We ran DFT (r2SCAN) on Ca6PdSi2 (P-62m) and found that its magnetization M is 0.03 μ_B/atom. We ran DFT (r2SCAN) on ScCoSn (P4/nmm) and found that its magnetization M is 0.00 μ_B/atom. When Ti4Ta2Nb5 (P-1) is calculated with DFT (r2SCAN), the magnetization M is 0.18 μ_B/atom. When Mn2IrB2 (Cmmm) is calculated with r2SCAN+rVV10, the magnetization M is 1.30 μ_B/atom. As measured, ZnCr2Se4 (Fd-3m) has a saturation moment per atom of 0.8571 μB (spinel, 2 K, magnetisation). When spinel ZnCr2Se4 is calculated with DFT-PBEsol (remark: in its own antiferromagnetic order), the magnetization M is 0.00 μ_B/atom. When MnAu3(0001) (P63/mmc) (4.7 Å film) is calculated with DFT (r2SCAN) (remark: not the ground state), the magnetization M is 1.15 μ_B/atom. We ran optB86b-vdW on LuHf2B2N2 (R-3m) and found that its magnetization M is 0.00 μ_B/atom. We ran r2SCAN+rVV10 on C18H15Cl3CoN2 (P-1) and found that its magnetization M is 0.00 μ_B/atom. When TaFe2Al5 (I4/mmm) is calculated with DFT (r2SCAN), the magnetization M is 0.00 μ_B/atom. We ran DFT (r2SCAN) on TiTe (P63/mmc) and found that its magnetization M is 0.00 μ_B/atom. When KPbPu2Cl8 (Pmmm) is calculated with r2SCAN+rVV10, the magnetization M is 0.92 μ_B/atom. When Tl3CeTe3 (P21/m) is calculated with r2SCAN+rVV10, the magnetization M is 0.00 μ_B/atom. When CrPd6Au5 (Immm) is calculated with DFT (r2SCAN), the magnetization M is 0.00 μ_B/atom. We ran r2SCAN+rVV10 on Tl4NpTe4 (C2/m) and found that its magnetization M is 0.00 μ_B/atom. We ran r2SCAN+rVV10 on η-Mn3N2 (I4/mmm) and found that its magnetization M is 0.00 μ_B/atom. We ran hybrid DFT (HSE06) on Ag3Cu3P2S8 (P1) and found that its magnetization M is 0.00 μ_B/atom.